Ba4RhSbO8 (space group Cmmm), at 600 K
functional: DFT (r2SCAN)
third-order anharmonic force in classically sampled thermal configurations as a percent of the harmonic force: 25
Γ_4ph as a percentage of Γ_total for heat-carrying phonons: 13
100 × κC/(κP + κC): 21

C2N2TaZr3 (space group #166)
functional: DFT (r2SCAN)
ωp: 6.62 eV
root mean square (RMS) electron velocity on the Fermi surface: 8.34 ×10⁵ m/s
bulk resistivity × electron mean free path: 9.74 ×10⁻¹⁶ Ω m²
lowest Drude plasma frequency: 6.37 eV
largest intraband plasma frequency: 6.74 eV
ρλ product along the best axis: 9.44 ×10⁻¹⁶ Ω m²

ThCl4(101) [I4_1/amd]/BaSnO3(110) [Pm-3m]
functional: r2SCAN+rVV10 with HSE06 band edges
valence band offset ΔEv (positive if lower in BaSnO3): -0.239 eV
conduction band offset ΔEc (positive if lower in BaSnO3): 2.26 eV

Au12La2Pd5 (space group #166)
functional: DFT (r2SCAN)
enthalpy of formation: -0.43 eV atom⁻¹

Au3Bi4Y3 (space group #220)
functional: r2SCAN+rVV10
nearest-neighbour Au–Bi distance: 2.85 Å
nearest-neighbour Y–Au distance: 3.08 Å

O3PbZr (space group #38), mobile electrons
functional: r2SCAN+SOC
maximum PF/τ at 300 K: 5.3 ×10¹⁰ W/(m K² s)
maximum PF/τ at 600 K: 14 ×10¹⁰ W/(m K² s)
maximum PF/τ at 900 K: 26 ×10¹⁰ W/(m K² s)

3R-AgGaO2
functional: B3LYP
computed electronic band gap: 2.29 eV
expt.: band gap 2.5 eV (3-layer polytype, powder, diffuse reflectance)

C4H4N4O (space group #14)
functional: r2SCAN+rVV10
mean C Bader volume: 8.6 Å3
mean H Bader volume: 5.1 Å3
mean O Bader volume: 16.3 Å3
mean N Bader volume: 15.9 Å3